Calculated properties

## trigonal CaCrO$_{6}$Te in P-31c, trigonal
r²SCAN results
vib. entropy (50 K): 8.1 J/(mol K)
vib. entropy (100 K): 34.2 J/(mol K)
vib. entropy (200 K): 96.3 J/(mol K)
vib. entropy (298 K): 153.9 J/(mol K)
vib. entropy (600 K): 284.4 J/(mol K)
vib. entropy (1000 K): 392.4 J/(mol K)

## Ti3NiGa2N in Fd-3m
r²SCAN results
ΔE$_{hull}$: 0.0 meV/atom
E$_{coh}$ per atom: 5.21 eV atom⁻¹
density of states at the Fermi level: 0.34 per eV per atom
unrenormalised electronic heat capacity coefficient: 5.53 mJ/(mol K²)
volumetric mass density: 6.61 g/cc

## monoclinic titanium tantalum carbide Ti$_{5}$TaC$_{4}$ in C2/m, monoclinic
r²SCAN results
ΔE$_{hull}$: 67 meV/atom
E$_{coh}$ per atom: 7.01 eV atom⁻¹
density of states at the Fermi level: 0.40 per eV per atom
unrenormalised electronic heat capacity coefficient: 9.4 mJ/(mol K²)
volumetric mass density: 6.34 g/cc
DFT+SOC formation energy: -0.822 eV atom⁻¹

## orthorhombic CaO$_{3}$Sn
r²SCAN results
equilibrium volume at 300 K: 12.51 Å³/atom
theoretical density at a temperature of 300 K: 5.49 g/cc
static bulk modulus: 166 GPa
B(0 K): 162 GPa
B(300 K): 159 GPa
C$_{p}$(300 K): 100.0 J/(mol K)
experiment: volume 12.42 Å³/atom (diffraction), density 5.572 g/cm³ (perovskite type, X-ray cell volume), bulk modulus 167.2 GPa (powder, ultrasonic interferometry)

## Pb2HfNbO6 (lead hafnium niobium oxide) in I4/mmm
PBEsol+DMFT results
Sommerfeld parameter γ: 17.25 mJ/(mol K²)

## Sc4Ir2Al in R-3m
r²SCAN results
ΔE$_{hull}$: 48 meV/atom
E$_{coh}$ per atom: 5.68 eV atom⁻¹
density of states at the Fermi level: 0.53 per eV per atom
unrenormalised electronic heat capacity coefficient: 8.75 mJ/(mol K²)
volumetric mass density: 7.30 g/cc
DFT+SOC formation energy: -0.829 eV atom⁻¹

## BaMg2Ag2In2 in R-3m
r²SCAN results
ΔE$_{hull}$: 94 meV/atom
E$_{coh}$ per atom: 2.59 eV atom⁻¹
density of states at the Fermi level: 0.35 per eV per atom
unrenormalised electronic heat capacity coefficient: 5.81 mJ/(mol K²)
volumetric mass density: 5.73 g/cc

## monoclinic GdK$_{3}$O$_{8}$P$_{2}$ in P2$_{1}$/m, monoclinic
r²SCAN results
Cv (T = 50 K): 57 J/(mol K)
Cv (T = 100 K): 136 J/(mol K)
Cv (T = 200 K): 211 J/(mol K)
Cv (T = 298 K): 253 J/(mol K)
Cv (T = 600 K): 312 J/(mol K)
Cv (T = 1000 K): 335 J/(mol K)

## trigonal calcium magnesium bismuth arsenide CaMg$_{2}$BiAs in P3m1, trigonal
GGA-PBEsol results
standard entropy at 298.15 K: 179.05 J/(mol K)

## CuSi in Immm
r²SCAN results
ΔE$_{hull}$: 127 meV/atom
E$_{coh}$ per atom: 4.20 eV atom⁻¹
density of states at the Fermi level: 0.24 per eV per atom
unrenormalised electronic heat capacity coefficient: 1.12 mJ/(mol K²)
volumetric mass density: 5.51 g/cc

## hexagonal intermetallic Ca$_{3}$Y in P-6m2, hexagonal
r²SCAN results
ΔE$_{hull}$: 53 meV/atom
E$_{coh}$ per atom: 2.54 eV atom⁻¹
density of states at the Fermi level: 0.52 per eV per atom
unrenormalised electronic heat capacity coefficient: 4.88 mJ/(mol K²)
volumetric mass density: 2.18 g/cc

## Sc5Al4 in C2/m
r²SCAN results
ΔE$_{hull}$: 98 meV/atom
E$_{coh}$ per atom: 4.18 eV atom⁻¹
density of states at the Fermi level: 0.76 per eV per atom
unrenormalised electronic heat capacity coefficient: 16.11 mJ/(mol K²)
volumetric mass density: 2.85 g/cc

## cubic intermetallic TiCo$_{4}$Ir in F-43m, cubic
PBEsol+DMFT results
Sommerfeld parameter γ: 94.74 mJ/(mol K²)

## monoclinic PdSe$_{2}$Te$_{3}$ in P2/m, monoclinic
PBEsol+DMFT results
Sommerfeld parameter γ: 4.248 mJ/(mol K²)

## hexagonal uranium ruthenium antimonide URuSb in P-62m, hexagonal
r²SCAN results
E$_{coh}$ per atom: 5.28 eV atom⁻¹
density of states at the Fermi level: 0.65 per eV per atom
unrenormalised electronic heat capacity coefficient: 4.62 mJ/(mol K²)
volumetric mass density: 12.08 g/cc
DFT+SOC formation energy: -0.520 eV atom⁻¹

## tetragonal intermetallic Y$_{2}$RuIn$_{8}$ in P4/mmm, tetragonal
r²SCAN results
ΔE$_{hull}$: 0.0 meV/atom
E$_{coh}$ per atom: 3.52 eV atom⁻¹
density of states at the Fermi level: 0.34 per eV per atom
unrenormalised electronic heat capacity coefficient: 8.7 mJ/(mol K²)
volumetric mass density: 7.70 g/cc

## cubic intermetallic TiPtAuAl in F-43m, cubic
r²SCAN results
ΔE$_{hull}$: 105 meV/atom
E$_{coh}$ per atom: 5.07 eV atom⁻¹
density of states at the Fermi level: 0.60 per eV per atom
unrenormalised electronic heat capacity coefficient: 5.68 mJ/(mol K²)
volumetric mass density: 12.26 g/cc
DFT+SOC formation energy: -0.733 eV atom⁻¹

## monoclinic LiO$_{12}$P$_{4}$Sm in C2/c, monoclinic
r²SCAN results
vib. entropy (50 K): 18 J/(mol K)
vib. entropy (100 K): 68 J/(mol K)
vib. entropy (200 K): 180 J/(mol K)
vib. entropy (298 K): 279 J/(mol K)
vib. entropy (600 K): 511 J/(mol K)
vib. entropy (1000 K): 716 J/(mol K)

## tetragonal intermetallic NiGa$_{4}$Al in I4/mcm, tetragonal
r²SCAN results
ΔE$_{hull}$: 48 meV/atom
E$_{coh}$ per atom: 3.46 eV atom⁻¹
density of states at the Fermi level: 0.17 per eV per atom
unrenormalised electronic heat capacity coefficient: 2.46 mJ/(mol K²)
volumetric mass density: 6.49 g/cc

## Co2Ni9Zn in P4/mmm
r²SCAN results
ΔE$_{hull}$: 12 meV/atom
E$_{coh}$ per atom: 4.44 eV atom⁻¹
density of states at the Fermi level: 0.75 per eV per atom
unrenormalised electronic heat capacity coefficient: 21.1 mJ/(mol K²)
volumetric mass density: 9.17 g/cc

## orthorhombic intermetallic Ni$_{2}$Pd$_{2}$Cu in Cmmm, orthorhombic
r²SCAN results
ΔE$_{hull}$: 114 meV/atom
E$_{coh}$ per atom: 4.22 eV atom⁻¹
density of states at the Fermi level: 0.99 per eV per atom
unrenormalised electronic heat capacity coefficient: 11.70 mJ/(mol K²)
volumetric mass density: 10.3 g/cc

## LaPd6Ga4 in P-6m2
r²SCAN results
ΔE$_{hull}$: 0.0 meV/atom
E$_{coh}$ per atom: 4.42 eV atom⁻¹
density of states at the Fermi level: 0.45 per eV per atom
unrenormalised electronic heat capacity coefficient: 11.8 mJ/(mol K²)
volumetric mass density: 9.56 g/cc

## amorphous Si60N40 at 2.742 g/cm³
r²SCAN+rVV10 results
remark: a learned potential made the glass
vibrational entropy S$_{vib}$ at 300 K: 1.56 k_B per atom
zero-point vibrational energy: 93.1 meV/atom

## Nb7Ni6 in R-3m
r²SCAN results
vib. entropy (50 K): 23 J/(mol K)
vib. entropy (100 K): 112 J/(mol K)
vib. entropy (200 K): 280 J/(mol K)
vib. entropy (298 K): 396 J/(mol K)
vib. entropy (600 K): 615 J/(mol K)
vib. entropy (1000 K): 779 J/(mol K)

## monoclinic barium lead chromium oxide BaPbCr$_{2}$O$_{5}$ in P2, monoclinic
PET-OMat, harmonic, at constant volume, on a structure that the potential relaxed and DFT didn't results
harmonic heat capacity at 298 K by a learned potential: 180.9 J/(mol K)

## rhombohedral intermetallic Ta$_{2}$W$_{3}$Ti$_{2}$ in R-3m, rhombohedral, constrained to the Ta$_{2}$W$_{3}$Mo$_{2}$ lattice
PBEsol+DMFT results
Sommerfeld parameter γ: 24.241 mJ/(mol K²)

## Cs3Cu2MnCl9 in P-3m1
r²SCAN+U+rVV10 results
ΔE$_{hull}$: 41 meV/atom
density of states at the Fermi level: 0.16 per eV per atom
unrenormalised electronic heat capacity coefficient: 5.7 mJ/(mol K²)
volumetric mass density: 4.10 g/cc

## tetragonal intermetallic VMnFe$_{2}$ in P4/mmm, tetragonal
r²SCAN results
ΔE$_{hull}$: 107 meV/atom
E$_{coh}$ per atom: 4.33 eV atom⁻¹
density of states at the Fermi level: 0.71 per eV per atom
unrenormalised electronic heat capacity coefficient: 6.72 mJ/(mol K²)
volumetric mass density: 7.40 g/cc

## monoclinic intermetallic MnNi$_{3}$Cu$_{4}$ in C2/m, monoclinic
r²SCAN results
ΔE$_{hull}$: 88 meV/atom
E$_{coh}$ per atom: 4.11 eV atom⁻¹
density of states at the Fermi level: 0.54 per eV per atom
unrenormalised electronic heat capacity coefficient: 10.16 mJ/(mol K²)
volumetric mass density: 8.92 g/cc

## tetragonal yttrium ruthenium phosphide YRu$_{4}$P$_{2}$ in P4$_{2}$/mnm, tetragonal
r²SCAN results
ΔE$_{hull}$: 79 meV/atom
E$_{coh}$ per atom: 5.92 eV atom⁻¹
density of states at the Fermi level: 0.76 per eV per atom
unrenormalised electronic heat capacity coefficient: 12.53 mJ/(mol K²)
volumetric mass density: 8.85 g/cc

## Al2GeO4F2 in Pnma
r²SCAN results
vib. entropy (50 K): 2.7 J/(mol K)
vib. entropy (100 K): 18.0 J/(mol K)
vib. entropy (200 K): 69.3 J/(mol K)
vib. entropy (298 K): 122.4 J/(mol K)
vib. entropy (600 K): 247.5 J/(mol K)
vib. entropy (1000 K): 354.6 J/(mol K)

## V6CrSn in Pm-3
r²SCAN results
ΔE$_{hull}$: 54 meV/atom
E$_{coh}$ per atom: 4.37 eV atom⁻¹
density of states at the Fermi level: 0.47 per eV per atom
unrenormalised electronic heat capacity coefficient: 8.88 mJ/(mol K²)
volumetric mass density: 7.00 g/cc
DFT+SOC formation energy: -0.020 eV atom⁻¹